- tetragonal KNa2VO8 [No. 121]: LDA+U theoretical band gap 1.4 eV
- monoclinic Rb3HfS3 [No. 12]: hybrid DFT (HSE06) theoretical band gap 0.7 eV
- trigonal ordered K1.5Li0.5CrO4 [No. 164]: hybrid DFT (HSE06) theoretical band gap 4.4 eV
- monoclinic Cs12Hg11ZnSb12Se36 [No. 8]: HSEsol theoretical band gap 1.6 eV
- pentlandite-type Co8PdS8: DFT (r2SCAN) theoretical band gap 0.0 eV
- triclinic PtInF6 [No. 2]: hybrid DFT (HSE06) theoretical band gap 2.8 eV
- monoclinic ordered In0.25Al0.75Sb0.5As0.5 [No. 8], under biaxial strain of -0.8% in the (010) plane: r2SCANh theoretical band gap 0.9 eV
- tetragonal ScMoO4Cl [No. 129]: hybrid DFT (HSE06) theoretical band gap 4.4 eV
- orthorhombic Hf2SnO [No. 43], at p = 2 GPa: r2SCAN+SOC theoretical band gap 0.0 eV
- rhombohedral CsIrSe2 [No. 160]: M11 theoretical band gap 6.4 eV
- rhombohedral Ca2RuGa3 [No. 166]: PBEsol+DMFT theoretical band gap 0.0 eV
- Cs2K2CdAsP [R-3m], R-3m order with 100% unlike pairs: hybrid DFT (HSE06) theoretical band gap 1.2 eV
- Cd2SeTe [I-42d]: DFT (r2SCAN) theoretical band gap 1.0 eV
- orthorhombic ordered HgSe0.5Te0.5 [No. 26]: DFT (LDA) theoretical band gap 0.0 eV
- W [P63/mmc]: DFT (r2SCAN) theoretical band gap 0.0 eV [experiment: W (Im-3m): band gap 0 eV (a metal, no gap)]
- tetragonal Co12Ge4C [No. 123]: hybrid DFT (HSE06) theoretical band gap 0.0 eV
- W2Fe3P [P63/mmc]: hybrid DFT (HSE06) theoretical band gap 0.0 eV
- orthorhombic SrCaZnSbAs [No. 36]: hybrid DFT (HSE06) theoretical band gap 1.0 eV
- trigonal InGaAlP3 [No. 156], under biaxial strain of +1% in the (0001) plane: DD-RSH-CAM theoretical band gap 1.9 eV
- monoclinic C2I6Se [No. 11], at p = 3 GPa: GW (G₀W₀@r2SCAN) (remark: doubtful) theoretical band gap 0.2 eV
- tetragonal ordered Sn0.25Ge0.125Si0.625 [No. 111]: TM theoretical band gap 0.3 eV
- monoclinic Rb3CeSc2Te6 [No. 12]: r2SCAN+rVV10 theoretical band gap 0.8 eV
- trigonal MoHg7P13 [No. 147]: hybrid DFT (HSE06) theoretical band gap 0.2 eV
- orthorhombic ErSeBr [No. 59]: optB86b-vdW (remark: 4f levels left out) theoretical band gap 2.2 eV